First-principles data

formula; space group; experiment; theory; result
Ca4In3Si; Pmm2; -; r²SCAN; "energy above hull 57 meV/atom; cohesive energy 3.06 eV/atom; states at Fermi level 0.49 per eV per atom; unenhanced Sommerfeld coefficient 9.20 mJ/(mol K²); density 3.80 g/cm³"
ZrSi2O6; P-31m; -; PBEsol; "heat capacity at constant pressure at 300 K 144.81 J/(mol K); entropy at 298.15 K 108.18 J/(mol K); long-wavelength refractive index (mean over directions) 2.053; birefringence (extraordinary less ordinary index) 0.067"
Ni₂In (Ni → Pt substitution at 2 of 16 Ni sites); -; -; r²SCAN; "volume change on forming from the elements -13.75 %; heat of formation -0.1024 eV/atom; energy above competing phases 0.1237 eV/atom"
Sc₃InS₆; R3; -; r²SCAN; "isochoric heat capacity (50 K) 48 J/(mol K); isochoric heat capacity (100 K) 128 J/(mol K); isochoric heat capacity (200 K) 203 J/(mol K); isochoric heat capacity (298 K) 226 J/(mol K); isochoric heat capacity (600 K) 243 J/(mol K); isochoric heat capacity (1000 K) 247 J/(mol K)"
Ba₂Mg₃Ag₂; C2/m; -; r²SCAN; "energy above hull 18 meV/atom; cohesive energy 2.32 eV/atom; states at Fermi level 0.64 per eV per atom; unenhanced Sommerfeld coefficient 10.50 mJ/(mol K²); density 4.45 g/cm³"
BaAg2Zn5; Immm; -; r²SCAN; "energy above hull 127 meV/atom; cohesive energy 1.99 eV/atom; states at Fermi level 0.47 per eV per atom; unenhanced Sommerfeld coefficient 8.80 mJ/(mol K²); density 6.98 g/cm³"
ilmenite-type MgGeO₃; R3̄; "linear thermal expansion coefficient = 7.77 10⁻⁶/K (333 K, X-ray powder diffraction), linear thermal expansion coefficient = 6.84 10⁻⁶/K (in the basal plane, 315 K, X-ray powder diffraction); MgGeO3 (phase not stated): standard entropy = 70.5 J/(mol K) (298 K)"; PBEsol; "mean linear thermal expansion coefficient at 300 K 7.488 10⁻⁶/K; thermal expansion coefficient across the c axis at 300 K 6.678 10⁻⁶/K; thermal expansion coefficient along the c axis at 300 K 9.106 10⁻⁶/K; mean Grüneisen parameter at 300 K 1.299; heat capacity at constant pressure at 300 K 90.30 J/(mol K); entropy at 298.15 K 71.20 J/(mol K)"
Hf4RuCo; P4/mmm; -; PBEsol+DMFT; electronic heat capacity coefficient γ 16.866 mJ/(mol K²)